## Pd₁₄PtIn intermetallic in #38
r2SCAN results
ρλ product along the least favorable axis: 14.2 ×10⁻¹⁶ Ω m²
transport spin polarization: 17 %

## Hf₅MoRu₄ intermetallic in #123
r2SCAN results
unscreened Drude plasma energy: 4.54 eV
minimum unscreened ħω_p over polarizations: 3.39 eV
energy of the lowest plasmon mode: 13.03 eV
αs (opaque sample): 45 %
T_vis of a 10 nm film: 21 %
width of the energy range where the principal components of Re ε differ in sign: 0.00 eV

## W₂Si (tungsten silicide) in #140, spin-orbit: if heavy
Eliashberg theory (on r²SCAN's linear response, with PBEsol's spin-orbit correction) results
clean-limit coherence length (r2SCAN, with any SOC correction): 164 nm
relative width of the superconducting gap distribution on the Fermi surface in r2SCAN, with any spin-orbit coupling correction: 41 %
electron–phonon coupling constant times mean square phonon energy (r2SCAN, including any spin–orbit correction): 274 meV²

## CoGe₁₃Si₁₇P in #6
HSE06 results
calculated bandgap energy: 0.00 eV

## CdZnSe₂ (cadmium zinc selenide) in #122
r²SCAN+rVV10 shifted to the HSE06 gap results
calculated absorption onset relative to the band gap: 0.04 eV
lowest photon energy with direct absorption coefficient α_dir ≥ 10 μm⁻¹: 3.24 eV
direct absorption coefficient at 589 nm: 3.0 per μm
photovoltaic efficiency limit of a 0.5 μm film from direct optical transitions: 23.2 %

## MgNb₄Pt₅ intermetallic in #123
r2SCAN results
unscreened Drude plasma energy: 5.43 eV
minimum unscreened ħω_p over polarizations: 3.83 eV
energy of the lowest plasmon mode: 11.46 eV
Q_LSP (−ε′/ε″) at 633 nm: 0.33
αs (opaque sample): 35 %
T_vis of a 10 nm film: 18 %

## Ca₂MnP₂ (calcium manganese phosphide) in #72
HSE06 results
calculated smallest valence-to-conduction band separation at the same k-point: 2.05 eV

## lead dioxide(100) surface in #12, 7.8 Å thick
PBEsol results
surface electron affinity (EA): 7.04 eV

## Cs2YbCl4 in I4/mmm
r²SCAN+SOC results
remark: The undoped crystal's own electrons and holes change the coefficient by 10 μV/K or more up to 10¹⁹ per cm³ at 300 K, up to 10²¹ at 600 K and up to 10²¹ at 900 K, and the second set's often at heavier doping and lower temperature too. Those values, of which some even have their sign reversed, hang on the gap, and on giving electrons and holes the same relaxation time. r2SCAN usually makes a gap too narrow; The holes are so heavy that they may hop rather than move in bands, which the calculation assumes
thermoelectric power of the undoped crystal parallel to the a axis at 300 K: -457 uV/K
thermoelectric power of the undoped crystal parallel to the a axis at 600 K: -235 uV/K
thermoelectric power of the undoped crystal parallel to the a axis at 900 K: -203 uV/K
intrinsic Scc(600 K): -230 uV/K
intrinsic Scc(900 K): -167 uV/K

## VMnGa₂ intermetallic in #123
r2SCAN results
vanadium 3d occupation number per atom: 4.0
mean energy of the filled vanadium 3d states measured from the Fermi level: -1.72 eV
manganese 3d occupation number per atom: 5.7
mean energy of the filled manganese 3d states measured from the Fermi level: -2.46 eV
gallium 4s occupation number per atom: 1.1
mean energy of the filled gallium 4s states measured from the Fermi level: -7.44 eV

## Cd₂SeS in #115, interstitial H atom, under the most favorable growth conditions for the defect
r²SCAN+rVV10 with HSE06 band edges results
remark: further charges may be stable
charge-state +1 formation energy (EF at the VB maximum): 0.30 eV
charge-state -1 formation energy (EF at the VB maximum): 3.64 eV

## double perovskite strontium magnesium tungstate in #87
r2SCAN results
remark: without LO-TO splitting
ω_max(Γ): 853 cm⁻¹
experiment: highest zone-centre phonon = 857 cm⁻¹ (powder, Raman)

## SnSe in P21/m, at 300 K
r²SCAN+rVV10 results
lattice thermal conductivity κL of an individual 100 nm crystallite along the a axis: 1.1 W m⁻¹ K⁻¹
lattice thermal conductivity along the b axis within a single 100 nm grain: 1.8 W m⁻¹ K⁻¹
lattice thermal conductivity κL of an individual 100 nm crystallite along the c axis: 0.67 W m⁻¹ K⁻¹

## Mg₃PtO₂(BO₃)₂ in #12
r²SCAN shifted to the HSE06 gap results
lowest photon energy with direct absorption coefficient α_dir ≥ 1 μm⁻¹: 4.56 eV
calculated absorption onset relative to the band gap: 0.46 eV
lowest photon energy with direct absorption coefficient α_dir ≥ 10 μm⁻¹: 4.63 eV
direct absorption coefficient at 589 nm: 0.00 per μm
photovoltaic efficiency limit of a 0.5 μm film from direct optical transitions: 0.0 %

## CuInSeS(011) surface in #24, outermost layer Se, subsurface In, from the bulk band edges
HSE06 results
surface electron affinity (EA): 4.66 eV

## VRh₂Pt₆ intermetallic in #12
r2SCAN results
magnetic moment per atom: 0.13 μB/atom